DFT results

Compound	Symmetry	Case	Theory	Remark	Result	lab value
I-MoCu$_2$S$_4$	I-42m	-	the Bethe-Salpeter equation (on r²SCAN's bands)	-	binding energy of the lowest singlet exciton by the Bethe-Salpeter equation 0.377 eV; separation of the lowest singlet from the first that isn't dark 103 meV; height of the lowest singlet exciton above the lowest triplet 222.2 meV	-
NaBP$_2$O$_7$	P2$_1$/c	-	r²SCAN+rVV10	-	static permittivity 4.6	-
Mo$_2$ScRbO$_8$	P-3m1	-	r2SCAN	-	calculated band gap 4.12 eV	-
CaCeS2	R-3m	-	PBE	-	shear modulus 42 GPa; Young's modulus 104 GPa	-
SnZr$_3$	Fm-3m	neutral zirconium antisite on the tin site, 32-atom cell, Zr-rich	PBE	doubtful: it includes the strain energy of another functional's geometry	defect formation energy 0.50 eV	-
TaHfScO$_6$	P4$_2$nm	-	r²SCAN+rVV10	-	density 7.69 g/cm³; cohesive energy 7.64 eV/atom	-
Co$_3$SrI$_8$	P-3m1	-	r²SCAN+U	-	density 4.88 g/cm³; energy above competing phases 62 meV/atom	-
Be$_3$Ru	Pmmn	-	r2SCAN	-	calculated band gap 0.00 eV	-
Fe$_3$Mn$_3$GeP$_2$	P-62m	-	PBE	-	net moment 0.33 μB/atom	-
CsCl-type GaIr	-	-	PET-OMAD-S (machine-learned potential)	-	longitudinal speed of sound in a polycrystal 4.473 km/s; transverse speed of sound in a polycrystal 2.137 km/s; elastic Debye temperature 298.6 K	-
Ag2ZnSnS4	I-4	-	r2SCAN	-	electronic permittivity by r2SCAN 6.79	-
AlCuNa$_2$P$_2$	Ibam	-	r2SCAN	-	volume 17.9 Å³/atom	-
SrCr2O3	Cmmm	-	r²SCAN+rVV10	-	energy of formation -2.34 eV/atom	-
FeLi$_2$NaF$_6$	P-31c	-	r²SCAN+U	-	calculated least direct gap 4.02 eV	-
BaNaP	P-62m	-	PBE	-	net moment 0.00 μB/atom	-
Pd$_2$CaLiH$_6$	Fm-3m	-	anisotropic Eliashberg theory in r²SCAN	-	superconducting temperature by anisotropic Eliashberg theory in r2SCAN 1.4 K	-
rutile-type RuO$_2$	-	-	PBEsol	-	bulk modulus 285 GPa	bulk modulus = 270 GPa (rutile, isothermal)
Cr$_2$NiS$_2$Cl$_4$	P-1	-	r²SCAN+rVV10	the magnetic order is undecided	lead of parallel spins over the best other order -42 meV per magnetic atom	-
MnP-type CrP	Pnma	-0.75% biaxial strain in the (001) plane	LDA	-	density of states within about 0.2 eV of the Fermi level 0.796 states/eV per atom; energy relative to the unstrained cell 1.784 meV/atom; mean in-plane stress, positive in tension -3.296 GPa	-
PtPdGeSi	Pm	-	PBEsol	-	density of states at the Fermi level 0.270 states/eV per atom	-
Mo$_2$Ti	I4/mmm	-	r2SCAN	-	lowest optical phonon at the zone centre (negative if imaginary) 222.0 cm⁻¹	-
MgKAs	P4/nmm	-	PBEsol	-	mean electron mass 0.14 m_e	-
WCrO$_4$	C2/m	-	r²SCAN+U	-	energy of formation -2.25 eV/atom	-
BaTiN2	#129	-	r2SCAN	-	net moment 0.00 μB/atom	-
zinc blende ZnTe	-	-	PET-OMAD-S (machine-learned potential)	-	shear modulus (Hill average) 23.46 GPa; Young's modulus (Hill average) 60.71 GPa; elastic constant C11 68.96 GPa; elastic constant C12 39.15 GPa; elastic constant C44 31.80 GPa; Poisson's ratio (Hill average) 0.294	shear modulus = 23.5 GPa, Young's modulus = 61.1 GPa, C11 = 71.3 GPa (300 K), C12 = 40.9 GPa (cubic), C44 = 31.15 GPa (cubic, single crystal, 298 K, constant E), Poisson's ratio = 0.3 (isotropic average of measured elastic constants)
Ti$_2$SrBaO$_6$	Pm	neutral titanium vacancy defect, 30-atom cell, from the pure elements	MACE-MPA-0 (machine-learned potential)	-	defect formation energy 13.85 eV	-
V$_2$ZrC$_3$	I4/mmm	-	PBE	-	density of states within about 0.2 eV of the Fermi level 0.557 states/eV per atom	-
AlAg$_2$LiF$_6$	Fm-3m	-	r2SCAN	-	electronic permittivity 2.62; lowest optical vibration at Γ -70 cm⁻¹; highest vibration at Γ, with the longitudinal shift 657 cm⁻¹	-
W$_2$GeSi$_3$	P4mm	-	PBEsol	-	lowest optical phonon at the zone centre (negative if imaginary) 131.8 cm⁻¹; resistivity from phonons at 300 K (in the basal plane) 15.69 μΩ cm; resistivity from phonons at 300 K (along c) 10.09 μΩ cm; electron-phonon coupling constant λ 0.099; electrons' mean free path at 300 K 35.53 nm	-
cubic perovskite MgCsF$_3$	-	-	WC	-	energy of formation -3.20 eV/atom	-
NiMnAsP	P3m1	-	r2SCAN	-	density 6.47 g/cm³; energy above competing phases 78 meV/atom; cohesive energy 3.94 eV/atom; states at Fermi level 0.43 per eV per atom	-
B11 ZrAg	P4/nmm	-	rVV10	-	energy of formation -0.13 eV/atom	-